Compound & Space group & Case & Theory & Remark & Result & lab value \\
\hline
CsCl-type LiAg & Pm-3m & - & DFT-PBE & - & V/N 15.9 Å³/atom & volume 15.90 Å³/atom (diffraction) \\
α-MgH$_2$ & - & at 5 gigapascals & rev-vdW-DF2 & - & V/N 9.5 Å³/atom & MgH2 (P42/mnm) at ambient pressure: volume 10.27 Å³/atom (diffraction) \\
Na$_2$AuAs (sodium gold arsenide) & No. 63 & - & DD-r²SCANH with spin-orbit coupling & - & bandgap difference (lowest direct − fundamental, DD-r2SCANH) 0.16 eV & - \\
HgRh$_2$SnSe$_4$ (mercury rhodium tin selenide) & No. 10 & - & DFT-r2SCAN & - & magnetic moment 0.00 Bohr magnetons per atom & - \\
lonsdaleite Ge & - & - & DFT-HSE06 & - & theoretical min. direct gap 0.311 eV & - \\
Li$_2$AgSn$_2$ intermetallic & No. 141 & - & DFT-PBEsol & - & density ρ 5.82 g/cm^3; DOS at E$_F$ 0.24 per eV per atom & - \\
Na2TaNbO6 & R3 & - & r²SCAN+rVV10 & - & density ρ 5.87 g/cm^3; energy relative to competing phases 4 meV/atom; cohesive energy (E$_{coh}$) 6.30 eV atom⁻¹ & - \\
ThSbTe$_2$ & No. 63 & - & DFT-PBEsol & - & magnetic moment 0.00 Bohr magnetons per atom & - \\
CaThNb$_2$O$_8$ (calcium thorium niobium oxide) & No. 5 & - & DFT-HSE06 & - & theoretical electronic band gap 5.32 eV & - \\
Sr3Si2As4 & C2/c & - & DFT-r2SCAN & - & formation energy from the elements -1.00 eV atom⁻¹ & - \\
ordered In$_{0.5}$Ga$_{0.5}$P & No. 156 & neutral P-site vacancy (V$_{\mathrm{P}}$) (next to 3 Ga and 1 In), calculated in a cell of 36 atoms & DFT-PBEsol & - & mean radial displacement of the defect's first coordination shell (positive outward) -0.162 Å; maximum host-atom displacement 0.856 Å & - \\
WSe$_2$ (tungsten selenide) & No. 194 & in the unit cell of WS$_2$ & PET-MAD-S 1.6+D3(BJ) (machine-learned potential) & - & G$_{Hill}$ 47.29 GPa; Young's modulus (Voigt–Reuss–Hill average) 122.8 GPa; elastic stiffness coefficient c$_{11}$ 244.3 GPa; elastic stiffness coefficient c$_{12}$ 59.40 GPa; elastic stiffness coefficient c$_{13}$ 48.27 GPa; elastic stiffness coefficient c$_{33}$ 145.7 GPa & WSe2 (2H, P63/mmc): C33 52.1 GPa (few layers, 300 K, Raman spectroscopy with linear chain analysis); WSe2 (P63/mmc): Young's modulus 258.6 GPa (monolayer) \\
HoMgSn intermetallic & No. 139 & - & phonons alone in r²SCAN, at 300 K & - & electronic mean free path ℓ at T = 300 K calculated with r²SCAN 11.7 nm & - \\
xenotime YPO$_4$ & - & - & the Bethe-Salpeter equation (on r²SCAN's bands) & - & lowest singlet exciton binding energy from the Bethe–Salpeter equation 1.243 eV; energy of the first bright exciton relative to the lowest singlet exciton 134 meV; total oscillator strength per unit volume of the lowest-energy bright exciton 6.39 per nm³; exciton singlet–triplet splitting 121.4 meV & - \\
Na2CoTcO4 & P2/m & double counting: following, kelvin: 600 & PBEsol+DMFT at 600 K & - & proportion of states on the magnetic ions at that gap's poorer edge 40 % & - \\
HAsOI$_2$ & No. 2 & - & r²SCAN+D4 & - & V/N 27.5 Å³/atom & - \\
cuprite-type Ag$_2$O (111) surface & - & thickness t = 10.9 Å & DFT-r2SCAN & doubtful: it includes the strain energy of another functional's geometry & surface formation energy 0.64 J/m^2 & - \\
Li$_5$Pt intermetallic & No. 191 & - & DFT-r2SCAN & - & theoretical electronic band gap 0.00 eV & - \\
BiLaO$_2$Te & No. 63 & - & r²SCAN+rVV10 & without LO-TO splitting & highest Γ-point phonon frequency 482 cm⁻¹ & - \\
La$_2$Sb (lanthanum antimonide) & No. 139 & - & DFT-PBE & - & density ρ 6.72 g/cm^3; energy relative to competing phases -9 meV/atom; cohesive energy (E$_{coh}$) 4.63 eV atom⁻¹; DOS at E$_F$ 1.47 per eV per atom & density 6.87 g/cm³ (298 K, X-ray density) \\
Zn$_3$Ge$_2$Te$_5$ & No. 156 & - & r²SCAN+rVV10 & - & static relative permittivity 42.2 & - \\
Ca$_2$FeTaO$_6$ (calcium iron tantalum oxide) & No. 11 & - & r²SCAN+U & - & formation energy from the elements -3.00 eV atom⁻¹ & - \\
Ti$_3$Nb$_3$Sn$_2$ intermetallic & No. 155 & - & DFT-PBE & - & bulk modulus B$_0$ 135 GPa & - \\
HfMoN (hafnium molybdenum nitride) & No. 156 & - & DFT-PBEsol & - & lattice parameter along the a axis 3.128 Å; cell parameter along the c axis 4.763 Å; density ρ 11.87 g/cm^3; nearest-neighbor distance averaged over all atoms 2.144 Å & - \\